Calculated properties

With r²SCAN+SOC, we obtain for the (11-20) face of GaSc4C2Sb (space group P-6m2) (8.3 Å film) an E_vac − E_F of 2.9 eV. Calculations on In3Hg2CdSb3S3 (space group Cm) with HSE06 (remark: doubtful: the k-mesh, or the interpolation on it, may be too coarse) yield a hole eff. mass (directional harmonic avg.) of 0.114 mₑ. Calculations on Sb_{Te} in ScTeO3F (space group Pnna) (in the growth that favours it most) with r²SCAN with HSE06 band edges yield an E_form at the VBM (q = +1) of 0.06 eV, an E_form at the VBM (q = 0) of 1.32 eV and an E_form at the VBM (q = -1) of 3.09 eV. Calculations on ordered WGe0.75Si1.25 (space group Cm) with r2SCAN yield an average volume per atom of 14 Å³/atom. Calculations on ZnNdSbO (space group P4/nmm) with r2SCAN yield a shear modulus G of 29.0 GPa, a modulus of elasticity in tension of 76.4 GPa, a Poisson coefficient of 0.32, a density ρ of 6.93 g/cm^3, an inverse volume compressibility of 68.0 GPa and an A_U of 1.6. Calculations on Zn2NCl (space group I-42d) with r2SCAN yield an effective mass of electrons of 0.25 mₑ. Calculations on Rb2CuCl4 (rubidium tetrachlorocuprate(II)) (space group Cmce) (at 300 K) with r²SCAN+rVV10 yield a wavenumber below which modes carry 50% of the heat in a polycrystal with 100 nm grains of 31 cm^-1 and a wavenumber below which modes carry 90% of the heat in a polycrystal with 100 nm grains of 95 cm^-1. Calculations on MgSc2O4 (space group Fd-3m) with HSE06 yield a calculated E_g (direct) of 5.72 eV. Calculations on C3H8ClNO2 (space group P21/c) with r²SCAN+rVV10 yield a V_zz(N) of 2.73 ×10²¹ V/m², an asymmetry parameter of the electric field gradient at N of 0.31, an absolute value of the nuclear quadrupole coupling constant of nitrogen of 1.35 MHz, a highest N NQR frequency of 1.12 MHz, a V_zz(Cl) of 2.51 ×10²¹ V/m² and an asymmetry parameter of the electric field gradient at Cl of 0.80. With rev-vdW-DF2, we obtain for 3R-WS2 (space group R3m) (+4.5% biaxial strain in the (0001) plane) (remark: without LO-TO splitting) a top zone-centre optical mode of 406 cm^-1. Experimentally, unstrained WS2 (P63/mmc) has a highest zone-centre phonon of 438.3 cm⁻¹ (powder, 300 K, infrared reflectance). With r2SCAN, we obtain for FeMoP (space group Pnma) a Mo 4d projected DOS at the Fermi level (states/eV per Mo atom) of 0.52, a Fe 3d projected DOS at the Fermi level (states/eV per Fe atom) of 0.50 and a P 3p projected DOS at the Fermi level (states/eV per P atom) of 0.034. Calculations on BiCrSnO6 (space group P42nm) with r²SCAN+U and HSE06 (remark: signs depend on the cell's orientation) yield a piezoelectric constant d15 of 0.4 pC/N, a piezoelectric constant d31 of 0.3 pC/N and a piezoelectric constant d33 of -0.4 pC/N. Calculations on Li_{Ge} in Li2CaGeO4 (lithium calcium germanate) (space group I-42m) with r²SCAN with HSE06 band edges yield a zero-phonon line for electron capture in charge state -2 of 2.46 eV, a relaxation energy for electron capture in charge state -2 of 1.19 eV, an average vibrational quantum for electron capture by a centre of charge -2 of 61 meV, a lower limit of the Huang-Rhys parameter for electron capture at q = -2 of 19.6, a classical electron capture barrier ΔE_b (initial charge -2) of 0.34 eV and a vertical emission energy for radiative electron capture by the -2 state of 1.27 eV. Calculations on an In(101) [I4/mmm]/InGaAs2(112) [P-4m2] [zincblende (110)] stack with r²SCAN+rVV10 yield a shortest distance across the interface of 2.70 Å and an interface dipole Δ of -0.69 eV. With G0W0 from r²SCAN, we obtain for TiTaMo (space group C2/m) an excited-electron lifetime at 2 eV from one-shot GW of 6.3 fs, a G0W0 electron inelastic mean free path at 2 eV of 2.7 nm, a G0W0 electron inelastic mean free path at 5 eV of 0.6 nm, a hot-hole lifetime at 2 eV (G0W0) of 4.0 fs and a hole IMFP at 2 eV (G0W0) of 0.9 nm. Calculations on In2TeO6 (indium tellurate) (space group Pnnm) with r2SCAN yield a c-axis hole effective mass of 2.1 mₑ, a hole effective mass along the a axis of 8.6 mₑ and a b-axis hole mass m_h,b of 16 mₑ.